First-principles data

orthorhombic Sr2MgSb2 [Cmc21] was studied in HSE06, where its computed bandgap energy equals 1.4 eV.
Within HSE06, triclinic Cd4ZnHgSe6 [P1] is found to have a computed bandgap energy of 1.3 eV.
Within GW (G0W0@r²SCAN), tetragonal BaSrTi2O6 [I4mm] is found to have a computed bandgap energy of 3.6 eV. Experimentally, Ba0.5Sr0.5TiO3 (alloy, Pm-3m) has an optical gap of 3.2 eV (film, spin-coated at 8000 rpm on Si(100), annealed 850 C, reflectance Tauc plot).
Ba2MnHfSe5 [Cmc21] was studied in HSE06, where its computed bandgap energy equals 1.5 eV.
Within HSE06, Ti19O30 [P1] is found to have a computed bandgap energy of 1.4 eV.
A sheet of Mo2S3Te was studied in evGW0@r²SCAN, where its computed bandgap energy equals 2.3 eV.
monoclinic Mg4Mn5Te3O18 [C2/c] was studied in HSE06, where its computed bandgap energy equals 2.6 eV.
trigonal SnSi3CGe3 [P3m1] was studied in SCAN, where its computed bandgap energy equals 0.0 eV.
Within HSE12, orthorhombic Ca2Pt5AuAl4 [Cmmm] ([001] axis strained uniaxially by +1.5%) is found to have a computed bandgap energy of 0.0 eV.
Within vdW-DF-cx, tetragonal Mg3Zn2Sn [P4/mmm] is found to have a computed bandgap energy of 0.0 eV.
tetragonal Cr3VAl4 [P4/mmm] was studied in WC, where its computed bandgap energy equals 0.0 eV.
TaFe7 [Fm-3m] (on the lattice of TaPd7) was studied in OFR2, where its computed bandgap energy equals 0.0 eV.
triclinic TiVO3 [P1] was studied in HSE06, where its computed bandgap energy equals 1.1 eV.
monoclinic Pd2ZrTe3 [P21/m] was studied in r²SCAN+rVV10, where its computed bandgap energy equals 0.0 eV.
Within HSE06, triclinic C14H14Cl2HgN2O [P-1] is found to have a computed bandgap energy of 2.8 eV.
Within HSE06, tetragonal Rb2SrCuF6 [I4/mmm] is found to have a computed bandgap energy of 4.6 eV.
BaLa3Zn2 [P4mm] was studied in HSE06, where its computed bandgap energy equals 0.0 eV.
Within HSE06, trigonal SrAg2S2 [P-3m1] is found to have a computed bandgap energy of 1.9 eV.
Within HSE06, rhombohedral Bi2TeS2 [R-3m] is found to have a computed bandgap energy of 1.7 eV.
Within HSE06, CrGeO3 [P-31m] is found to have a computed bandgap energy of 4.7 eV.
Within PBEsol, cubic Ba16O15S [Im-3m] is found to have a computed bandgap energy of 1.9 eV.
Within B3PW91, rhombohedral KTlBa2Br6 [R3] (keeping the KTlPb2Br6 lattice) is found to have a computed bandgap energy of 5.6 eV.
half-Heusler LiAlSn was studied in HSE06, where its computed bandgap energy equals 0.5 eV.
Within HSE06, monoclinic MnAs4 [C2/m] is found to have a computed bandgap energy of 0.0 eV.
Within LDA, monoclinic LaAlTe2 [Pm] ([001] axis strained uniaxially by -3.6%) is found to have a computed bandgap energy of 0.3 eV.
Within HISS, Ge3Si6C [Cm] (-3% uniaxial strain along [001]) is found to have a computed bandgap energy of 0.9 eV.
tetragonal BeZnSn2As4 [I-4] was studied in HSE06, where its computed bandgap energy equals 1.1 eV.
melilite-type Ba2ZnGe2O7 was studied in r²SCAN+U, where its computed bandgap energy equals 3.8 eV.
Within HSE06, chalcopyrite ZnSiAs2 [I-42d] is found to have a computed bandgap energy of 1.8 eV. As measured, it has a band gap of 1.7 eV (chalcopyrite, 300 K, direct).
Within HSE06, rhombohedral BiRhO3 [R3c] is found to have a computed bandgap energy of 2.0 eV. Experiment gives BiRhO3 (Pnma) a band gap of 1.3 eV (powder, diffuse reflectance).
Within HSE06, CaTbMo2O8 [I-4] (remark: 4f levels left out) is found to have a computed bandgap energy of 1.6 eV.
Within HSE06, triclinic Ca2MgAl2Si3O12 [P-1] is found to have a computed bandgap energy of 6.9 eV.